YFe2Co3 in P6/mmm, double counting: fixed, kelvin: 1200 by PBEsol+DMFT at 1200 K with a fixed double counting, paramagnetic -> paramagnetic DMFT band gap 0.0 eV, m*/m_band (DMFT) 2.6, linear specific-heat coefficient γ (DMFT, per f.u.) 123.6 mJ/(mol K²), maximum single-axis long-lived local moment of the paramagnetic phase from DMFT 2.0 μ_B, largest unscreened (instantaneous) local moment along one axis within DMFT 2.40 μ_B
YFeNiGeSi in Imm2, double counting: fixed, kelvin: 600 by PBEsol+DMFT at 600 K with a fixed double counting, paramagnetic -> paramagnetic DMFT band gap 0.0 eV, m*/m_band (DMFT) 1.9, linear specific-heat coefficient γ (DMFT, per f.u.) 19.8 mJ/(mol K²), maximum single-axis long-lived local moment of the paramagnetic phase from DMFT 0.9 μ_B, largest unscreened (instantaneous) local moment along one axis within DMFT 1.90 μ_B
spinel Fe2MnO4, double counting: following, kelvin: 600 by PBEsol+DMFT at 600 K, paramagnetic -> paramagnetic DMFT band gap 4.3 eV, maximum single-axis long-lived local moment of the paramagnetic phase from DMFT 4.8 μ_B, largest unscreened (instantaneous) local moment along one axis within DMFT 4.79 μ_B [lab value: Fe2MnO4 (Fd-3m): band gap = 1.5 eV (nanostructure, 6 nm, diffuse reflectance)]
Ni9H in P-3m1, trigonal, u: 3.0, double counting: fixed, kelvin: 600 by PBEsol+DMFT at 600 K with U = 3 eV and a fixed double counting, paramagnetic -> paramagnetic DMFT band gap 0.0 eV, m*/m_band (DMFT) 1.3, linear specific-heat coefficient γ (DMFT, per f.u.) 97.1 mJ/(mol K²), maximum single-axis long-lived local moment of the paramagnetic phase from DMFT 0.3 μ_B, largest unscreened (instantaneous) local moment along one axis within DMFT 1.07 μ_B
GaNiLa2O6 in P21/c, monoclinic, u: 12.0, double counting: following, kelvin: 600 by PBEsol+DMFT at 600 K with U = 12 eV, paramagnetic -> paramagnetic DMFT band gap 0.0 eV, maximum single-axis long-lived local moment of the paramagnetic phase from DMFT 1.0 μ_B, largest unscreened (instantaneous) local moment along one axis within DMFT 1.40 μ_B
FeCrScSi2 in Pbcm, orthorhombic by PBEsol+DMFT at 600 K with a fixed double counting, paramagnetic -> paramagnetic DMFT band gap 0.0 eV, m*/m_band (DMFT) 1.5, linear specific-heat coefficient γ (DMFT, per f.u.) 8.5 mJ/(mol K²), instantaneous on-site magnetic moment m_inst (DMFT) 2.12 μ_B, long-lived local magnetic moment (DMFT) 0.7 μ_B
Co8NaS8 in Fm-3m, cubic, double counting: fixed, kelvin: 600 by PBEsol+DMFT at 600 K with a fixed double counting, paramagnetic -> paramagnetic DMFT band gap 0.0 eV, m*/m_band (DMFT) 1.9, linear specific-heat coefficient γ (DMFT, per f.u.) 54.9 mJ/(mol K²), maximum single-axis long-lived local moment of the paramagnetic phase from DMFT 0.6 μ_B, largest unscreened (instantaneous) local moment along one axis within DMFT 1.68 μ_B
Ni2MgC in P4/mmm, tetragonal, double counting: fixed, kelvin: 600 by PBEsol+DMFT at 600 K with a fixed double counting, paramagnetic -> paramagnetic DMFT band gap 0.0 eV, m*/m_band (DMFT) 1.3, linear specific-heat coefficient γ (DMFT, per f.u.) 14.9 mJ/(mol K²), maximum single-axis long-lived local moment of the paramagnetic phase from DMFT 0.1 μ_B, largest unscreened (instantaneous) local moment along one axis within DMFT 1.02 μ_B